Simulation summary

Within HSE06@PBE, boron nitride (BN) in Fmm2 ((010) biaxial strain, ε = -3%) is found to have a calculated electronic band gap of 4.80 eV. In the lab, unstrained BN (h-BN, P63/mmc) shows a band gap of 6.1 eV.

Within r2SCAN+rVV10, MoNTe in P4/nmm is found to have a calculated electronic band gap of 0.00 eV.

InCl3 in P63/mcm (start: r²SCAN) was studied in GW (G₀W₀@r2SCAN), where its calculated electronic band gap equals 6.09 eV.

Within r²SCAN, LaScTeSe2 in Pnma is found to have a calculated electronic band gap of 1.23 eV.

half-Heusler LiMgBi in F-43m was studied in HSEsol, where its calculated electronic band gap equals 1.13 eV. Experimentally, it has a band gap of 0.4 eV (antifluorite type).

Within GW (G₀W₀@r2SCAN), Li3NbS4 in P-43m is found to have a calculated electronic band gap of 5.07 eV.

Within HSE06@PBE, InGa5N6 in P3m1 ((0001) in-plane biaxial strain of +3%, no out-of-plane cell relaxation) is found to have a calculated electronic band gap of 1.76 eV.

Within an optimally tuned hybrid with spin-orbit coupling, NaMoO3F in P2_1/m is found to have a calculated electronic band gap of 5.92 eV.

PbCdOCl2 in Pnma was studied in r²SCAN, where its calculated electronic band gap equals 1.96 eV.

Within HSE06+D3, CrAt3 in R-3 is found to have a calculated electronic band gap of 1.02 eV.

tetragonal lithium manganese(III) oxide in I4_1/amd was studied in r²SCAN, where its calculated electronic band gap equals 1.60 eV.

Within r²SCAN, TiMoC2 in P63/mmc is found to have a calculated electronic band gap of 0.00 eV.

ZnGaBiTe in R3m was studied in HSE06, where its calculated electronic band gap equals 0.14 eV.

Within SCAN, ordered ScSe0.75S0.25 in Pm-3m is found to have a calculated electronic band gap of 0.00 eV.

tin(II) chloride fluoride (SnClF) in Aem2 was studied in HSE06, where its calculated electronic band gap equals 4.07 eV.

Within r²SCAN, copper(II) sulfide (CuS) in P-6m2 is found to have a calculated electronic band gap of 0.00 eV.

Within r²SCAN, Ba2Ag3Ge5 in Ibam is found to have a calculated electronic band gap of 0.00 eV.

NiMnO2(OH)2 in Pm was studied in r2SCAN+U+rVV10, where its calculated electronic band gap equals 0.94 eV.

Within HSE06, NaAuO in I4/mmm is found to have a calculated electronic band gap of 2.08 eV.

zinc-blende aluminum arsenide (under 3 GPa) was studied in GW (G₀W₀@PBEsol), where its calculated electronic band gap equals 1.93 eV. Measurements on AlAs (F-43m) at ambient pressure find a band gap of 2.16 eV.

RuTaAl2 in I4/mmm was studied in TPSS, where its calculated electronic band gap equals 0.00 eV.

Within HSE06, thortveitite (scandium disilicate) in C2/m is found to have a calculated electronic band gap of 6.34 eV.

Within HSE06, alpha-gallium germanium telluride is found to have a calculated electronic band gap of 0.87 eV.

Within DD-r2SCANH with spin-orbit coupling, ordered BiTa0.5Nb0.5O4 in C2 is found to have a calculated electronic band gap of 3.84 eV.